Simulation summary

- K3LiCd2F9 (space group P-3m1): HSE calculated band gap 0.00 eV
- TlIn2GaSe4 (space group I222): HSE calculated band gap 0.58 eV
- Na6FeF8 (space group Immm): r²SCAN+U calculated band gap 3.03 eV
- BaSrTe2 (space group P4/mmm): M06 calculated band gap 3.00 eV
- Sr2Sn4Te5S (space group C2/m): SOGGA calculated band gap 0.50 eV
- C16H8F4N2S2 (space group P21/c): r²SCAN+rVV10 calculated band gap 3.07 eV
- PbS2 (space group I4/mcm): GW (G₀W₀@r²SCAN) calculated band gap 0.66 eV
- Pt5PbP (space group P4/mmm): GAM calculated band gap 0.00 eV
- MgCdSi2As4 (space group I-4), uniaxial strain ∥ [110]: +2.4%: PBE0-1/3 calculated band gap 2.80 eV
- BiO2 (space group C2/c): HSE calculated band gap 1.84 eV; vs expt.: BiO2 (monoclinic, C2/c): optical gap = 2.0 eV (powder, UV-Vis diffuse reflectance)
- MgAuIn, (110)-oriented film, ≈9 Å thick, Au → Cu substitution at the outermost Au sites: r²SCAN calculated band gap 0.00 eV
- Cs2NiRhS4 (space group P2/m), superlattice period 1 + 1: HISS calculated band gap 0.00 eV
- InGaUCl6 (space group P-31c): HSE calculated band gap 2.45 eV
- Zr2C (space group Pnma): r²SCAN calculated band gap 0.00 eV
- Na6CdCl8 (space group Fm-3m): HSE calculated band gap 5.60 eV
- ordered SnS1.5Se0.5 (space group P-1), (100) in-plane biaxial strain of +1.6%: r²SCAN-L calculated band gap 0.96 eV
- InS (space group R-3m): HSE calculated band gap 0.70 eV; vs expt.: InS (Pnnm): band gap = 1.9 eV (single crystal, 300 K, optical measurements)
- wurtzite InP, (10-10) in-plane biaxial strain of -1.6%: RS-DDH calculated band gap 1.32 eV; vs expt.: InP (P63mc): band gap = 1.42 eV (nanostructure, 300 K, photoluminescence)
- TaMnIrRh (space group I-4m2): HSE (remark: doubtful: it relaxed to a cell whose proportions differ from the given one's by over 8%) calculated band gap 0.00 eV
- KNaNdTaO5 (space group P4/nmm): HSE (remark: 4f levels left out) calculated band gap 4.97 eV
- CsRbAuCl (space group F-43m): HSE calculated band gap 3.87 eV
- AgRhF5 (space group C2/c): HSE calculated band gap 0.98 eV
- IrPdPt2 (space group P4/mmm): r²SCAN calculated band gap 0.00 eV
- CdHgZn2TeSe3 (space group Cm): GGA-PBEsol calculated band gap 0.22 eV
- K2HgTiO4 (space group Pnma): HSE06+D3 calculated band gap 3.75 eV
- Cm3PS2 (space group Immm): r²SCAN calculated band gap 0.00 eV
- KYSnSe4 (space group P21): r²SCAN+rVV10 calculated band gap 2.07 eV
- Ba4Y2Cu6NiO15 (space group Cm): HSE calculated band gap 0.00 eV
- Mo(Se0.111S0.889)2 (space group P63/mmc), random-alloy phase: HSE calculated band gap 1.48 eV
- In2AlN3 (space group P3m1): WC calculated band gap 0.29 eV
- Y3In3TiS8 (space group R-3m): HSE calculated band gap 0.30 eV
- Ag3SbCl2F6 (space group C2/m): HSE calculated band gap 2.96 eV